Task: estimate the evGW0@r2SCAN result for lithium hexafluorostannate (P321) (+1% biaxial strain in the (10-10) plane).
Answer: computed energy band gap 10.69 eV

Task: estimate the PBEsol+DMFT result for ReFe2Ni (P4/mmm) (at 2.5 GPa).
Answer: largest long-lived d-shell local moment in the paramagnetic state 0.900 μB, largest instantaneous d-electron local moment 2.002 μB and effective mass enhancement 2.265

Q: What does DFT (PBEsol) give for Cu3K3P2 (R-3m)?
A: The lattice constant a is 5.607 Å, the cell parameter along the c axis is 19.82 Å, the density is 3.414 g/cm³ and the ⟨dNN⟩ is 2.652 Å.
Experimentally, it has a = 5.72, c = 19.93 Å (diffraction).

Q: What does r2SCAN+rVV10 give for amorphous Zn63In26Sn11 oxide (remark: a learned potential made the glass; this method failed its lab check; its conductivities tend to be low)?
A: The AF thermal conductivity at 300 K is 0.809 W/(m K) and the heat diffusivity at 300 K is 0.303 mm²/s.

Task: estimate the r2SCAN, with independent particles result for Hf2Ni2Si3 (Cmcm).
Answer: film extinction coefficient at 193 nm 2.46, real part of the film's complex refractive index at 193 nm 1.98 and absorber thickness for OD = 3 at λ = 193 nm 43 nm

Task: estimate the r2SCAN meta-GGA result for SnIn2ZnBa (I4mm).
Answer: number of electrons in occupied 5p states per In atom 2.4, occupied In 5p band center relative to the Fermi level -3.06 eV, number of electrons in occupied 5s states per Sn atom 1.5, occupied Sn 5s band center relative to the Fermi level -7.53 eV, number of electrons in occupied 5p states per Sn atom 3.2 and occupied Sn 5p band center relative to the Fermi level -2.69 eV

Q: What does r2SCAN meta-GGA give for IrAl5 (I4/mcm)?
A: The unscreened Drude plasma frequency ħω_p is 2.60 eV, the lowest bare plasma energy over all polarisations is 2.47 eV, the first (lowest) plasmon energy is 18.20 eV, the opaque-surface solar absorptance α_sol is 48 %, the light transmittance τv of a 10 nm layer is 18 % and the hyperbolic bandwidth is 0.00 eV.

Task: estimate the r2SCAN meta-GGA result for BeIr2Ti (Fm-3m).
Answer: Ti 3d PDOS at EF (states/eV/Ti atom) 0.005 and Ir 5d PDOS at EF (states/eV/Ir atom) 0.031

Q: What does HSE06+D3(BJ) give for skippenite (Bi2Se2Te) (+2.4% shear strain between [1-100] and [11-20])?
A: The computed energy band gap is 0.99 eV.
Measurements on unstrained Bi2Se2Te (alloy, R-3m) find a band gap of 0.25 eV (ARPES at 10-80 K).

Q: What does r2SCAN+rVV10 give for (NH4)2Nd2(CO3)(C2O4)3·2H2O (P-1)?
A: The modulus of elasticity in shear is 17.1 GPa, the Young's modulus E is 44.8 GPa, the Poisson's ratio is 0.31, the density is 2.88 g/cm³, the bulk modulus is 35.3 GPa and the universal anisotropy index A^U is 2.9.

Q: What does r2SCAN+rVV10 give for orthorhombic NiSi(111) on a tetragonal NaMgAs(001) substrate (remark: this method failed a lab check: work of separation)?
A: The work of separation (WoS) is 0.943 J m⁻².

Task: estimate the r2SCAN meta-GGA result for Pd10Mg5Si16 (F-43m).
Answer: density of states at the Fermi level 0.20 per eV per atom